First-principles data

Calculations on chromium nitride [Pmmn, orthorhombic] with r2SCAN yield a bulk modulus B of 142 GPa. Measurements on CrN (Pnma) find a bulk modulus of 262 GPa (powder, 295 K, synchrotron XRD in a diamond-anvil cell). Calculations on Cd$_{2}$LaNi [Cmcm, orthorhombic] (+0.75% uniaxial strain along [010]) with PBEsol yield a volume of 21 Å^3/atom. With r2SCAN+rVV10, we obtain for Ag$_{2}$Cl$_{8}$OsPb [P2/m, monoclinic] a DOS at the Fermi level of 0.24 per eV per atom. Calculations on Li$_{3}$PuSc$_{2}$Se$_{6}$ [C2/m, monoclinic] with HSE06 yield a theoretical band-gap energy of 2.0 eV.